CoPd₃ (space group P4/mmm), +2% (001) biaxial strain | SOGGA | density of states within about 0.2 eV of the Fermi level: 1.063 states/eV per atom | mean Fermi velocity: 3.320 10⁵ m/s | spin polarisation near the Fermi level: -57.43 % | largest spin moment on one atom: 2.059 μB | mean in-plane stress, positive in tension: 3.897 GPa [experimental value: unstrained CoPd3 (alloy, Fm-3m): ordered moment = 2 μB (for Co, neutron diffuse scattering)]
CsCuAs (space group C2/m), -0.5% (100) biaxial strain | HSE12s | density of states within about 0.2 eV of the Fermi level: 0.308 states/eV per atom
D019 Fe3Ge (space group P63/mmc) | r²SCAN | density of states within about 0.2 eV of the Fermi level: 0.537 states/eV per atom | spin polarisation near the Fermi level: -14.16 % | largest spin moment on one atom: 2.483 μB [experimental value: ordered moment = 2 μB (hexagonal kagome, Mn3Sn type, for Fe)]
Ca₂Rh₃As (space group R-3m), +1% (0001) biaxial strain | HSE12s | density of states within about 0.2 eV of the Fermi level: 0.398 states/eV per atom | energy relative to the unstrained cell: 2.235 meV/atom | mean in-plane stress, positive in tension: 1.968 GPa
In₃Te₄ (space group R-3m), -0.5% (0001) biaxial strain | HISS | density of states within about 0.2 eV of the Fermi level: 0.191 states/eV per atom
HfIrCu (space group Cmcm) | LDA | density of states within about 0.2 eV of the Fermi level: 0.532 states/eV per atom
SrLaPt2P2 (space group P-3m1), +2% biaxial strain in the (0001) plane | PBEsol | density of states within about 0.2 eV of the Fermi level: 0.255 states/eV per atom | energy relative to the unstrained cell: 13.90 meV/atom | mean in-plane stress, positive in tension: 5.197 GPa
B19 TiAu (space group Pmma), -0.75% axial strain in the [010] direction | r²SCAN | density of states within about 0.2 eV of the Fermi level: 0.750 states/eV per atom | mean Fermi velocity: 3.643 10⁵ m/s | spin polarisation near the Fermi level: 8.33 % | largest spin moment on one atom: 0.894 μB | energy relative to the unstrained cell: 0.357 meV/atom | uniaxial stress, positive in tension: -0.718 GPa [experimental value: TiAu (Pmma): ordered moment = 0.15 μB (for Ti, at 2 K, by neutron diffraction, on a polycrystal)]
HfCu₅Al₄ (space group P4/mmm) | PBEsol | density of states within about 0.2 eV of the Fermi level: 0.366 states/eV per atom | elastic constant C11: 133.6 GPa | elastic constant C12: 144.8 GPa | elastic constant C13: 114.8 GPa | elastic constant C33: 186.0 GPa | elastic constant C44: 95.79 GPa
PtAu₃ (space group C2/m), -1.2% (001) biaxial strain | r²SCAN | density of states within about 0.2 eV of the Fermi level: 0.368 states/eV per atom | mean Fermi velocity: 8.340 10⁵ m/s | energy relative to the unstrained cell: 1.419 meV/atom | mean in-plane stress, positive in tension: -1.114 GPa
Y3Pt2Ni, (110) film, about 12 Å thick ({110} on the underlying cubic axes) | r²SCAN | density of states within about 0.2 eV of the Fermi level: 0.612 states/eV per atom
AlB2-type ZrB₂ (space group P6/mmm), -1% (10-10) biaxial strain | SCAN | density of states within about 0.2 eV of the Fermi level: 0.098 states/eV per atom | energy relative to the unstrained cell: 3.972 meV/atom | mean in-plane stress, positive in tension: -6.402 GPa